DFT results

[DFT-r2SCAN] Ta6Ba3Si4O26 in P-62m: mean Ba on-site force constant = 86 N/m, mean Ta on-site force constant = 504 N/m, mean Si on-site force constant = 757 N/m, mean O on-site force constant = 279 N/m
[r2SCAN+U] BiVO3F in P21/c: O 2p orbital occupancy per atom = 4.9, centre of gravity of the occupied O 2p states with respect to the top of the valence band = -3.66 eV, F 2p orbital occupancy per atom = 5.6, centre of gravity of the occupied F 2p states with respect to the top of the valence band = -5.26 eV
[DFT-r2SCAN] In2PdRh in P4/mmm: maximum ρλ over the transport axes = 13.6 ×10⁻¹⁶ Ω m²
[DFT-r2SCAN] Co3W in Pmmn: mean atomic volume = 11.6 Å^3/atom [lab value: Co3W (P63/mmc): volume 11.69 Å³/atom (diffraction)]
[r2SCAN+rVV10] film of monoclinic BaBiO3(10-1) on rhombohedral Ba2BiSbO6(10-14): work of separation (WoS) = 1.79 J m⁻², minimum distance across the interface d_min = 2.00 angstrom, interface dipole potential = 0.00697 eV
[r2SCAN+U] CrInTeO6 in P-31c: net spin moment = 0.00 μB per atom
[DFT-r2SCAN] BiS2 in C2/m, Bi 4f core level, reference: bismuth, in space group 166: binding energy relative to the valence band maximum = 157.66 eV, XPS chemical shift = 0.66 eV, initial-state contribution to the binding energy shift = 0.22 eV, screening contribution to ΔE_B = 0.44 eV
[DFT-r2SCAN] PtCo2FeN in P4/mmm (remark: metallic, and in good metals electrons carry most of the heat): bulk modulus divided by modulus of rigidity = 2.09, longitudinal speed of sound = 5.74 km/s, shear wave velocity = 3.10 km/s, average elastic wave velocity v_m = 3.46 km/s, Debye temperature (Θ_D) = 463 K, minimum phonon thermal conductivity = 1.3 W m-1 K-1
[DFT-r2SCAN] In2Pt9Hf in P4/mmm: colour parameter L* = 83, a* value = -1, CIELAB b* (+ yellow, − blue) = -1, CIELAB chroma = 1
[DFT-HSE06] CeLi2TeO6 in R-3: calculated E_g (direct) = 3.64 eV, calculated SOC-corrected band gap = 3.53 eV, calculated smallest direct gap including spin–orbit coupling (SOC) = 3.57 eV
[DFT-r2SCAN] Co3VSc2 in P63/mmc: average Bader volume of Sc = 10.6 Å³, average Bader volume of V = 12.4 Å³, average Bader volume of Co = 16.4 Å³
[r2SCAN + spin-orbit coupling] Bi2Pd4Zr3Sb2 in I-42m (remark: The undoped crystal's own electrons and holes change the coefficient by 10 μV/K or more up to 10¹⁸ per cm³ at 600 K and up to 10¹⁹ at 900 K, and the second set's often at heavier doping and lower temperature too. Those values, of which some even have their sign reversed, hang on the gap, and on giving electrons and holes the same relaxation time. HSE06 gives these bands a gap of 0.78 eV): intrinsic Seebeck coefficient at 600 K = -70 uV/K, intrinsic Seebeck coefficient at 900 K = -90 uV/K
[r2SCAN with HSE06 band edges] MoRh3/GaN(10-10) (remark: this method failed its lab check): n-type Schottky barrier height = 1.39 eV, p-type Schottky barrier height = 1.76 eV
[r2SCAN+rVV10] RbCaCl3 in R-3c: mean atomic volume = 29.7 Å^3/atom
[DFT-r2SCAN] RhRuY4 in I41/amd: Im ε_inter at ħω = 0.5 eV = 20, Im ε_inter at ħω = 0.75 eV = 30, Im ε_inter at ħω = 1 eV = 40, Im ε_inter at ħω = 1.25 eV = 40, Im ε_inter at ħω = 1.5 eV = 20, Im ε_inter at ħω = 2 eV = 11
[DFT-r2SCAN] La3RuSn in P-1: Fermi-level DOS including spin-orbit effects = 0.75 per eV per atom
[DFT-r2SCAN] Ga2Au4AgLa in R-3m: Im ε_inter at ħω = 3 eV = 7.9, Im ε_inter at ħω = 5 eV = 6.2
[r2SCAN+rVV10 with HSE06 band edges] F-43m GaSb(110) on F-43m ZrCoBi(110): valence band lineup (GaSb measured from ZrCoBi) = 0.23 eV, conduction band lineup (GaSb measured from ZrCoBi) = -0.45 eV
[r2SCAN+rVV10] (NH3OH)Cl in P21/c: effective mass m_n* for electrons 6° away from the c axis = 0.58 mₑ, electron effective mass along b = 0.77 mₑ, m_e* at 6° from the (100) plane normal = 0.99 mₑ
[DFT-HSE06] InAl3N2PAs in P1: mean atomic volume = 16.2 Å^3/atom
[r2SCAN with HSE06 band edges] Co/Cd2SeTe(001) (remark: this method failed a lab check: a barrier's change between two contacts on one III–V crystal; this method failed a lab check: a barrier's change between two nitrides or other such compounds on Si or Ge): n-type Schottky barrier height = 0.33 eV, p-type Schottky barrier height = 0.77 eV
[DFT-r2SCAN] Ti2Sc4C3S3 in C2/c: maximum ρλ over the transport axes = 432 ×10⁻¹⁶ Ω m²
[DFT-r2SCAN] V2CS in R-3m (remark: The state that began with all its spins parallel has lost its moments, and lies 20 meV per spin above this order in r2SCAN, which is far less than parallel spins do in the model. So its spins don't follow the model, and none of these values can be relied on): AFM ordering temperature (T_N) = 341 K, T_MFA = 411 K, magnon bandwidth W = 365 meV
[r2SCAN + spin-orbit coupling] Sc2MgS4 in Fd-3m, electrons: peak relaxation-time-normalized power factor at room temperature with S at least 100 μV K⁻¹ in absolute value = 9.1 ×10¹⁰ W/(m K² s)